compound; symmetry; system; theory; remark; result; lab value
BaPtZn3; Cmcm; -; r²SCAN; -; "colour CIELAB (L*) 81; colour CIELAB (a*) 2; colour CIELAB (b*) 15; colour CIELAB (C*) 15"; -
rhombohedral Th3Pr5N8; R-3m, no. 166; -; r²SCAN; -; bulk modulus 157 GPa; -
PtSi2P4; P-3; -; r2SCAN+rVV10; -; volume 18.6 Å³ per atom; -
monoclinic Nb2Ta4C5; C2/m, no. 12; -; r²SCAN; -; "field gradient Vzz (Ta) 14.6 ×10²¹ V/m²; field gradient's asymmetry (Ta) 0.11; quadrupole coupling size (Ta) 1120 MHz; highest NQR line (Ta) 240 MHz; field gradient Vzz (Nb) 4.24 ×10²¹ V/m²; field gradient's asymmetry (Nb) 0.49"; -
delafossite CoPdO2; -; +1.2% equibiaxial strain in (0001); GGA-PBEsol; -; lowest optical phonon at the zone centre (negative if imaginary) 161.6 cm⁻¹; -
Te0.47Se0.32Sb0.21 glass; -; -; r2SCAN+rVV10; a learned potential made the glass; "density 5.470 g/cm³; Young's modulus 18.953 GPa; mean coordination 2.417; mean bond length 2.731 Å; formation energy -0.018 eV/atom"; -
Mg4Ir7As6; Im-3m; -; r²SCAN; -; "superconducting gap 0.38 meV; gap spread 21 %; London penetration depth 94 nm; coherence length 120 nm; Sommerfeld coefficient with phonon enhancement 23 mJ/(K² mol of formula units); states of both spins at Fermi level 0.35 per eV per atom"; -
hexagonal Ga6Pd4Ba; P-6m2, no. 187; -; r²SCAN; -; "absorption of a small sphere in water (400 to 700 nm) 22 μm²/μm³; absorption of a small sphere in water (700 to 1350 nm) 3.4 μm²/μm³"; -
chalcopyrite MgSiN2; I-42d; -; GGA-PBEsol; without LO-TO splitting; highest zone-center phonon frequency 866 cm⁻¹; MgSiN2 (wurtzite-derived orthorhombic, Pna21): highest zone-centre phonon = 1026 cm⁻¹ (powder, Raman)
rhombohedral Co2Te3; R-3c, no. 167; -; r²SCAN; -; "Curie temperature 384 K; mean field temperature 483 K; Curie Weiss temperature 483 K; magnon bandwidth 511 meV"; -
tetragonal Ru5VY2Si2; P4/mbm, no. 127; -; r²SCAN; -; "electrons per atom (filled shells, Y 4d) 2.1; band centre from the Fermi level (filled shells, Y 4d) -2.46 eV; electrons per atom (filled shells, V 3d) 3.7; band centre from the Fermi level (filled shells, V 3d) -2.07 eV; electrons per atom (filled shells, Ru 4d) 7.5; band centre from the Fermi level (filled shells, Ru 4d) -2.36 eV"; -
tetragonal Nb2Hf2CN3; P4/mmm, no. 123; -; SevenNet-0 (machine-learned potential); -; lowest optical phonon at the zone centre (negative if imaginary) -89.19 cm⁻¹; -
trigonal YLi2NaP2; P-3m1, no. 164; -; r²SCAN; without LO-TO splitting; highest zone-center phonon frequency 440 cm⁻¹; -
monoclinic SrTlPSe4; P21/m, no. 11; -; r2SCAN+rVV10; -; "energy above hull 6 meV/atom; cohesive energy 3.58 eV/atom; density 5.34 g/cm³; formation energy with spin-orbit coupling -0.897 eV/atom"; -
hexagonal NbTa3S6; P6322, no. 182; -; r²SCAN; -; net magnetic moment 0.00 μB per atom; -
orthorhombic AlAg2Ca; Pnma, no. 62; -; r²SCAN; -; "unscreened plasma energy of free electrons 3.38 eV; least unscreened plasma energy over polarisations 2.40 eV; lowest plasmon 9.65 eV; plasmonic quality −ε1/ε2 at 633 nm 0.55; sunlight absorbed by an opaque piece 34 %; daylight through a 10 nm film 25 %"; -